Compound; Space group; System; Theory; Calculated bandgap [eV]; measured
o-lithium tetrahydroborate; -; -; HSEsol; 8.1; -
Li4Tl2Al2Se5S3; P1; -; HSE; 2.6; -
AcCl4Eu; #15; -; HSE; 0.0; -
Fe2InY2; #65; -1.6% biaxial strain parallel to (010); vdW-DF-cx; 0.0; -
In4LaRh2Y; #12; P = 1.5 GPa; GGA-PBEsol; 0.0; -
GaGeO3; #162; -; an optimally tuned hybrid with spin-orbit coupling; 4.8; -
Cr3Si5B; Cmcm; -; GGA-PBEsol; 0.0; -
C3CoN3Sr3; #176; -; HSE; 1.7; -
MgHfN2; P3m1; -1.5% biaxial strain in the (11-20) plane; GGA-PBEsol; 2.3; -
K4LaNb5O15; C2/m; -; HSE; 0.0; -
lead(IV) oxide (PbO2); #122; -; HSE; 1.8; PbO2 (β, P42/mnm): optical gap = 1.7 eV
caesium antimony bromide (Cs3Sb2Br9); #164; -; PBE0; 3.2; optical gap = 2.5 eV (layered vacancy-ordered perovskite, powder, UV-vis reflectance)
C11H14N2O4; #2; -; HSE; 2.8; -
BF15O3Te3; #176; +3% biaxial strain parallel to (0001); evGW0@r2SCAN; 9.7; -
Bi3S2Se; #164; -; HSE; 0.0; -
MnSc2TiO6; P21/c; -; HSE; 3.0; -
Heusler TiFe2Sn; Fm-3m; +3.6% shear strain between [001] and [110]; HISS; 1.9; -
BrI2Li2Tl; #115; -; HSE; 3.7; -
tetragonal silver indium diselenide; -; uniaxially strained by -4.5% along [110], zero transverse strain; HSE03; 0.9; unstrained AgInSe2 (chalcopyrite, I-42d): band gap = 1.2 eV (direct)
CoLa2Si3; #69; -; r²SCAN; 0.0; -
Ba3Cu2O5S2Sc2; #139; -; HISS; 3.5; band gap = 3.27 eV (powder, diffuse reflectance)
C3Ta2Zr; #15; (010) face, 9.6 Å thick; HSE; 0.0; -
BiCoGeO5; Pbam; -; r2SCAN+U+rVV10; 1.0; -
CFeLi3O7P; #11; -; HSE; 4.2; -
Pd4Pt; #69; -; PBEsol+DMFT; 0.0; -
CLa6Pt3; #14; -; r²SCAN; 0.0; -
FeIn3Ir4; #123; +1.2% biaxial strain parallel to (001); DFT-LDA; 0.0; -
Cl12Cu3KNa4; #204; -; r²SCAN; 0.0; -
Fe3Mn4S7; #59; -; r²SCAN; 0.5; -
C12H8Ca2O6; P21/c; -; HSE; 3.5; -
CdH12TeO9; R3; at 1.5 GPa; EV93; 4.8; -
Ge2MgSc; #123; -; GGA-PBEsol; 0.0; -